DFT results

Compound; Space group; System; Theory; Calculated minimum direct band gap [eV]; measured
BaS3; Aea2, orthorhombic; -; r2SCAN; 1.427; BaS3 (P-421m): optical gap = 2.6 eV (give or take 0.1, at room temperature, from a Tauc plot of transmittance, on a polycrystalline film)
MgLu2GeO6; R3, rhombohedral; -2.4% biaxial strain in the (0001) plane; HSE06; 6.430; -